Computed values

r2SCAN+U+rVV10 predicts that CoO₂ (space group C2/m, No. 12) has a bulk over shear modulus of 1.85, a longitudinal sound speed of 5.23 km/s, a transverse sound speed of 2.93 km/s, a mean sound speed of 3.27 km/s, a Debye temperature of 452 K and a minimum lattice thermal conductivity of 1.3 W/(m K).
SevenNet-l3i5 (machine-learned potential) predicts that ordered Mg₁.₅Zn₀.₂₅Cd₀.₂₅CoSi (space group Cm, No. 8) has a volume of 15.3 Å³/atom.
r2SCAN+rVV10 gives Ba₄SbPCl₂ (space group P2/m, No. 10) an electrons per atom (filled shells, P 3p) of 5.0, a band centre from the valence band top (filled shells, P 3p) of -0.70 eV, an electrons per atom (filled shells, Cl 3p) of 5.8 and a band centre from the valence band top (filled shells, Cl 3p) of -4.89 eV.
rev-vdW-DF2 gives W3MoSe6Te2 (space group Pmm2) a volume of 21.9 Å³/atom.
r²SCAN gives ordered Hf₀.₅Zr₀.₅AsS (space group Imm2, No. 44) a resistivity times mean free path along worst axis of 206 ×10⁻¹⁶ Ω m².
r²SCAN predicts that Ca2Pt2ZnSn3 (space group Cm) (remark: metallic, and in good metals electrons carry most of the heat) has a bulk over shear modulus of 1.98, a longitudinal sound speed of 3.80 km/s, a transverse sound speed of 2.09 km/s, a mean sound speed of 2.33 km/s, a Debye temperature of 248 K and a minimum lattice thermal conductivity of 0.57 W/(m K).
r²SCAN predicts that Sr2MgIn4Ga3 (space group P-4m2) has a width of hyperbolic range of 0.00 eV and a mean interband ε2 from 800 to 2500 nm of 27.
PET-OMAD-S (machine-learned potential) predicts that SrInCuS₃ (space group Cmcm, No. 63) has a shear modulus (Hill average) of 16.68 GPa, a Young's modulus (Hill average) of 45.55 GPa, a Poisson's ratio (Hill average) of 0.365, a longitudinal speed of sound in a polycrystal of 3.976 km/s, a transverse speed of sound in a polycrystal of 1.832 km/s and an elastic Debye temperature of 225.7 K.
PET-OMAD-S+D3(BJ) (machine-learned potential) gives CO2 (space group Pa-3) a lowest optical phonon at the zone centre (negative if imaginary) of 55.12 cm⁻¹.
r²SCAN gives Mg2Ru2Ga (space group P4/mbm) a permittivity at 633 nm (ε1) of -0.61 and a permittivity at 633 nm (ε2) of 20.
r2SCAN with HSE06 band edges gives a Cr-for-Cu substitution in Cu₂HgSiTeS₃ (space group Cm, No. 8) a transition level above valence band (+1/0) of 0.95 eV, a transition level below conduction band (+1/0) of 0.26 eV, a transition level above valence band (0/-1) of 1.07 eV and a transition level below conduction band (0/-1) of 0.14 eV.
r²SCAN predicts that the SmVO₄ (100) surface (space group I4₁/amd, No. 141) (remark: 4f levels left out) has a surface ionization energy of 7.47 eV.
r²SCAN predicts that Hf₂Co₂Ga (space group Immm, No. 71) has a resistivity times mean free path along worst axis of 25.4 ×10⁻¹⁶ Ω m² and a spin polarisation of current of 42 %.
r2SCAN+rVV10 with HSE06 band edges predicts that P4/nmm BiOBr(001) on P4/nmm PrOBr(001) (remark: 4f levels left out) has a valence offset (film less substrate) of -0.416 eV and a conduction offset (film less substrate) of -3.00 eV.
r²SCAN gives Zr3Ni3Bi4 (space group I-43d) a nearest neighbours (Ni–Bi) of 2.60 Å and a nearest neighbours (Zr–Ni) of 2.85 Å.
r²SCAN gives ordered Mg₀.₂₅Cd₀.₂₅Zn₀.₅S (space group I4̄2m, No. 121) an elastic constant (C11) of 86.7 GPa, an elastic constant (C12) of 58.4 GPa, an elastic constant (C13) of 58.6 GPa, an elastic constant (C33) of 92.8 GPa, an elastic constant (C44) of 34.9 GPa and an elastic constant (C66) of 38.4 GPa.
r²SCAN gives Hf₄GeAs (space group P4/mcc, No. 124) a reflectance (450 nm) of 45 %, a reflectance (550 nm) of 50 %, a reflectance (633 nm) of 51 % and a reflectance (650 nm) of 51 %.
r²SCAN predicts that Zr₆AgC₄ (space group Cmcm, No. 63) has a states at the Fermi level per eV per atom of its element (Zr 4d) of 0.52, a states at the Fermi level per eV per atom of its element (Ag 4d) of 0.098 and a states at the Fermi level per eV per atom of its element (C 2p) of 0.094.
r²SCAN predicts that Mn₅Ga (space group Cmmm, No. 65) (remark: doubtful) has a density of states within about 0.2 eV of the Fermi level of 0.841 states/eV per atom, a spin polarisation near the Fermi level of 24.16 % and a largest spin moment on one atom of 3.105 μB.
r2SCAN+rVV10 gives amorphous In₂₈.₁Si₉.₉O₆₂ (remark: a learned potential made the glass) a mean Born charge (In) of 3.25 e, a mean Born charge (O) of -1.99 e and a mean Born charge (Si) of 3.26 e.
the Boltzmann equation for a metal (on r2SCAN's electron-phonon coupling, with PBEsol's spin-orbit correction) predicts that half-Heusler MgAuSn has a mean free path of electrons at 300 K of 15.3 nm, a phonon-limited resistivity at 300 K in r2SCAN, with any correction for spin-orbit coupling of 8.54 μΩ cm, a resistivity at 300 K of a square wire 8 nm wide in r2SCAN, with any correction for spin-orbit coupling of 22.0 μΩ cm, a Drude lifetime of the electrons at 300 K in r2SCAN, with any correction for spin-orbit coupling of 13.9 fs, a ratio of the highest to the lowest resistivity by direction in r2SCAN, with any correction for spin-orbit coupling of 1.00 and a phonon-limited resistivity at 300 K along the best direction in r2SCAN, with any correction for spin-orbit coupling of 8.54 μΩ cm.
HSE gives CaTa₂F₁₁ (space group Ibam, No. 72) a sizes of the largest moments within atomic spheres (Ta) of 0.20 μB.
r²SCAN gives WFeB₄ (space group P6̄m2, No. 187) a unscreened plasma energy of free electrons of 2.24 eV, a least unscreened plasma energy over polarisations of 1.77 eV, a sunlight absorbed by an opaque piece of 46 %, a daylight through a 10 nm film of 23 %, a width of hyperbolic range of 0.00 eV and a mean interband ε2 from 800 to 2500 nm of 46.
r2SCAN+rVV10 predicts that amorphous Al₁₈Si₉B₇.₁Zr₃.₄O₆₂.₅ (remark: a learned potential made the glass) has a harmonic heat capacity (500 K) of 0.941 J/(g K) and a harmonic heat capacity (600 K) of 0.998 J/(g K).
GLLB-SC gives MgCd4Zn3S8 (space group P3m1) a mean electron effective mass of 0.21 m_e.
In the lab, unstrained Ag2CdSiS4 (Pmn21) shows a band gap of 2.56 eV (powder, diffuse reflectance). DD-PBE0 predicts that wurtz-stannite Ag₂CdSiS₄ ((010) biaxial strain, ε = -2.4%) has a theoretical smallest direct gap of 2.329 eV.
r2SCAN+U gives CaNpF₆ (space group Fm3̄m, No. 225) a mean Bader basin volume (Ca) of 12.0 Å³, a mean Bader basin volume (Np) of 17.0 Å³ and a mean Bader basin volume (F) of 18.3 Å³.
r2SCAN + SOC predicts that valence-band holes in Ca₂InVO₆ (space group P2₁/c, No. 14) has a Seebeck coefficient at 600 K (doping 1e+18 per cm³) of 851 μV/K, a Seebeck coefficient at 600 K (doping 1e+19 per cm³) of 652 μV/K, a Seebeck coefficient at 600 K (doping 1e+20 per cm³) of 454 μV/K and a Seebeck coefficient at 600 K (doping 1e+21 per cm³) of 257 μV/K.
r²SCAN gives Ca₃P₁₄ (space group P2₁/c, No. 14) a mean Bader basin volume (Ca) of 15.2 Å³ and a mean Bader basin volume (P) of 24.4 Å³.
HSE predicts that C10H12N8O4 (space group C2/c) has a theoretical band gap of 2.91 eV.
r²SCAN gives Ba₂ScO₃Br (space group P4/nmm, No. 129) an elastic constant (C11) of 128 GPa, an elastic constant (C12) of 60.2 GPa, an elastic constant (C13) of 31.1 GPa, an elastic constant (C33) of 51.9 GPa, an elastic constant (C44) of 30.3 GPa and an elastic constant (C66) of 69.3 GPa.
r2SCAN+rVV10 predicts that RbBaPaS₄ (space group I4mm, No. 107) has a quadrupole coupling size (Ba) of 34.8 MHz, a highest NQR line (Ba) of 17.4 MHz, a field gradient Vzz (Pa) of -17.0 ×10²¹ V/m² and a field gradient's asymmetry (Pa) of 0.00.